{"compound": "monoclinic C12H10N2PtS2", "space_group": "C2/c, #15", "method": "r2SCAN+rVV10", "b-axis hole mass m_h,b [m₀]": 2.4, "hole effective mass m_h* at 3° from [001] [m₀]": 5.7, "valence-band hole effective mass at an angle of 3° to the reciprocal axis a* [m₀]": 19}
{"compound": "P-4m2 AlInAs2(001) [zincblende (100)] on F-43m ZnSe(100), fit 2", "method": "HSE", "remark": "not checked against measurements", "valence band step from the substrate to the film [eV]": 0.51, "conduction band step from the substrate to the film [eV]": -0.43}
{"compound": "monoclinic Tl2HgBr4", "space_group": "C2/m, #12", "method": "r2SCAN+rVV10", "b-axis hole mass m_h,b [m₀]": 0.72, "hole effective mass at 15° from the normal to the ab plane [m₀]": 1.1, "m_h* (15° from a) [m₀]": 3.5}
{"compound": "monoclinic Pd2Pt3Al2", "space_group": "C2/m, #12", "method": "r²SCAN", "DOS at E_F [per eV per atom]": 0.47}
{"compound": "monoclinic Cs2PuO2F4", "space_group": "C2/m, #12", "method": "r2SCAN+U", "5p-projected electron count per Cs site in the occupied bands": 5.9, "Cs 5p-band center vs. VBM (occupied states) [eV]": -5.56, "6d-projected electron count per Pu site in the occupied bands": 1.5, "Pu 6d-band center vs. VBM (occupied states) [eV]": -3.29, "5f-projected electron count per Pu site in the occupied bands": 4.7, "Pu 5f-band center vs. VBM (occupied states) [eV]": -1.57}
{"compound": "hexagonal Ba7BrClF12", "space_group": "P-6, #174", "method": "r²SCAN", "formation energy per atom [eV/atom]": -4.00}
{"compound": "triclinic NaBeBO3", "space_group": "P-1, #2", "method": "r²SCAN", "m_h* at 11° from [110] [m₀]": 1.7, "m_h* at 14° from [1−11] [m₀]": 3.1, "m_h* at 16° from [011] [m₀]": 11}
{"compound": "monoclinic Cs2SiSe4", "space_group": "C2/m, #12", "system": "T = 300 K", "method": "r2SCAN+rVV10", "κ_lat [W/(m·K)]": 0.54, "isotopically pure κ_ph [W/(m·K)]": 0.54, "κ_ph with boundary scattering for 100 nm grains [W/(m·K)]": 0.46, "lattice thermal diffusivity (D_lat) [mm²/s]": 0.49, "C_V/V [MJ/(m³ K)]": 1.11, "specific-heat-weighted anharmonic phonon linewidth in percent of frequency": 3.7}
{"compound": "tetragonal ScTiS", "space_group": "P4/nmm, #129", "method": "r²SCAN", "interband part of Im ε(ω) at a photon energy of 0.5 eV": 18, "interband part of Im ε(ω) at a photon energy of 0.75 eV": 34, "interband part of Im ε(ω) at a photon energy of 1 eV": 26, "interband part of Im ε(ω) at a photon energy of 1.25 eV": 22, "interband part of Im ε(ω) at a photon energy of 1.5 eV": 17, "interband part of Im ε(ω) at a photon energy of 2 eV": 11}
{"compound": "hexagonal Sc5HfAl3", "space_group": "P63/mcm, #193", "method": "r²SCAN", "net magnetic moment μ [μ_B/atom]": 0.10}
{"compound": "cubic Dy3InC", "space_group": "Pm-3m, #221", "system": "valence-band holes", "method": "HSE", "(S²σ/τ)_max at room temperature [×10¹⁰ W/(m K² s)]": 9.5, "(S²σ/τ)_max at T = 600 K [×10¹⁰ W/(m K² s)]": 27, "(S²σ/τ)_max at T = 900 K [×10¹⁰ W/(m K² s)]": 39}
{"compound": "tetragonal RbZn4As3", "space_group": "P4/mmm, #123", "method": "r²SCAN", "single-crystal elastic constant C11 [GPa]": 102, "single-crystal elastic constant C12 [GPa]": 12.5, "single-crystal elastic constant C13 [GPa]": 18.0, "single-crystal elastic constant C33 [GPa]": 53.9, "single-crystal elastic constant C44 [GPa]": 15.4, "single-crystal elastic constant C66 [GPa]": 16.6}
{"compound": "tetragonal Zr4O5N2", "space_group": "I4cm, #108", "method": "r²SCAN", "one-dimensional r.m.s. amplitude of vibration of zirconium atoms at 298 K [Å]": 0.056, "one-dimensional r.m.s. amplitude of vibration of oxygen atoms at 298 K [Å]": 0.070, "one-dimensional r.m.s. amplitude of vibration of nitrogen atoms at 298 K [Å]": 0.063}
{"compound": "tetragonal CaCu4N2", "space_group": "P42/mnm, #136", "method": "r2SCAN, from the Fermi surface", "⟨ω_p⟩ [eV]": 2.87}
{"compound": "orthorhombic magnesium orthogermanate", "space_group": "Fddd, #70", "method": "rigid-ion Morse (force field)", "remark": "without LO-TO splitting", "highest phonon wavenumber at q = 0 (without LO–TO splitting) [1/cm]": 931, "experimental value": "Mg2GeO4 (Fd-3m): highest zone-centre phonon = 777 cm⁻¹ (powder, Raman)"}
{"compound": "triclinic AgHg3Cl8", "space_group": "P-1, #2", "method": "r2SCAN+rVV10", "net magnetic moment μ [μ_B/atom]": 0.00}
{"compound": "rhombohedral RbTbSe2", "space_group": "R-3m, #166", "method": "r2SCAN+rVV10 and r2SCAN", "dimensionless Fröhlich coupling strength for electrons": 1.98, "polaron binding energy E_pol (electron) [meV]": 48, "electron polaron effective mass [m₀]": 0.77, "Fröhlich coupling constant α for holes": 2.16, "polaronic binding energy of a hole [meV]": 52, "polaron-renormalized hole effective mass [m₀]": 1.0}
{"compound": "monoclinic Ca2PdAs", "space_group": "P21/m, #11", "method": "r²SCAN", "Drude plasma energy ħΩ_p [eV]": 2.18, "root mean square (RMS) electron velocity on the Fermi surface [×10⁵ m/s]": 2.74, "ρλ [×10⁻¹⁶ Ω m²]": 30.6, "minimum plasma frequency [eV]": 1.23, "maximum plasma energy ħω_p [eV]": 2.63, "best-axis ρλ [×10⁻¹⁶ Ω m²]": 23.1}
{"compound": "orthorhombic KAuSe", "space_group": "Cmcm, #63", "system": "N incorporated on the Se sublattice (NSe)", "method": "r2SCAN+rVV10 with HSE06 band edges", "zero-phonon transition energy for hole capture by the q = -1 defect [eV]": 1.64, "relaxation energy E_rel (hole capture, initial charge -1) [eV]": 0.29, "average phonon energy for hole capture in charge state -1 [meV]": 19, "Huang–Rhys factor (lower bound) for hole capture in the -1 charge state": 15.0, "classical barrier for nonradiative hole capture in charge state -1 [eV]": 1.56, "peak emission energy E_em for hole capture at charge -1 (if radiative) [eV]": 1.35}
{"compound": "orthorhombic diyttrium triselenide", "space_group": "Fddd, #70", "system": "As incorporated on the Se sublattice (AsSe), Wyckoff position 32h (0.12, 0.37, 0.21)", "method": "r2SCAN+rVV10 with HSE06 band edges", "number of unpaired spins in charge state +3": 0.00, "number of unpaired spins in charge state 0": 1, "number of unpaired spins in charge state -1": 0.00}
{"compound": "tetragonal BiAlO3", "space_group": "P4mm, #99", "method": "r²SCAN", "powder SHG coefficient [pm/V]": 4.48, "maximum SHG coefficient d for parallel pump and harmonic polarizations [pm/V]": 5.65, "Miller's rule coefficient Δ [pm/V]": 0.059}
{"compound": "orthorhombic BiInO3 (010)/monoclinic As2Se3 (010)", "method": "r2SCAN+rVV10", "ideal work of separation (W_sep) [J/m2]": 0.548, "shortest film–substrate distance [Å]": 1.76, "dipole-induced potential shift at the interface [eV]": -0.375}
{"compound": "trigonal LaCuI", "space_group": "P-3m1, #164", "method": "r2SCAN+rVV10", "5p-projected electron count per I site in the occupied bands": 5.2, "occupied I 5p band center relative to the Fermi level [eV]": -3.64}
{"compound": "monoclinic Sr2SiGeO6", "space_group": "P21, #4", "system": "lattice parameters set to Ba2SiGeO6 values", "method": "GGA-PBEsol", "remark": "doubtful", "⟨d_NN⟩ [Å]": 1.843}
{"compound": "monoclinic ZnPu2F8", "space_group": "C2/m, #12", "method": "r2SCAN+U", "net magnetic moment μ [μ_B/atom]": 0.00}
{"compound": "melt-quenched amorphous 51.1ZnO–40.2SnO2–8.7Ga2O3 (mol%)", "method": "r2SCAN+rVV10", "remark": "a learned potential made the glass", "average Ga Born effective charge Z* [e]": 3.02, "average O Born effective charge Z* [e]": -2.06, "average Sn Born effective charge Z* [e]": 3.97, "average Zn Born effective charge Z* [e]": 2.20}
{"compound": "orthorhombic cobalt(II) hydrogencyanamide", "space_group": "Pnnm, #58", "method": "r²SCAN", "spin splitting between the valence band edges [eV]": 0.27, "opposite-spin CBM relative to the overall CBM [eV]": 2.59}
{"compound": "FePaSi2O8", "space_group": "I-4m2", "method": "r2SCAN+U", "electron effective mass for density of states calculations [m₀]": 16, "N_C (300 K) [cm^-3]": 1.6e+21, "CB1–CB2 separation within the CBM spin channel [eV]": 0.01, "effective mass of a hole (m*_h) [m₀]": 2.1, "valence-band density-of-states effective mass [m₀]": 6.5, "effective density of states for holes at room temperature [cm^-3]": 4.1e+20}
{"compound": "Cu2O3", "space_group": "Ia-3", "method": "HSE", "largest absolute integrated magnetization in any Cu atomic sphere [μB]": 1.04, "largest absolute integrated magnetization in any O atomic sphere [μB]": 0.17}
{"compound": "cubic Ga4AsP3", "space_group": "P-43m, #215", "system": "Ga vacancy (VGa), in the growth environment that most promotes this defect", "method": "r2SCAN with HSE06 band edges", "remark": "further charges may be stable", "defect formation energy at the valence band maximum (q = -3) [eV]": 6.01}
{"compound": "ScFeSi", "space_group": "Pnma", "method": "r²SCAN", "remark": "metallic, and in good metals electrons carry most of the heat", "bulk-to-shear modulus ratio": 1.58, "longitudinal speed of sound [km/s]": 6.64, "sound velocity v_T (shear mode) [km/s]": 3.89, "mean acoustic wave velocity [km/s]": 4.31, "Θ_D [K]": 516, "lower limit of lattice thermal conductivity [W/(m·K)]": 1.3}
{"compound": "hafnon (hafnium(IV) silicate)", "system": "vacancy–H defect pair (V(Si)–H(i))", "method": "HSE", "remark": "the host may rearrange around v_Si–H_i(+1); v_Si(+2) can rearrange into a lower defect; the host may rearrange around v_Si(+2); v_Si can rearrange into a lower defect", "binding energy (E_F at the VBM, > 0 is attractive) [eV]": 2.01}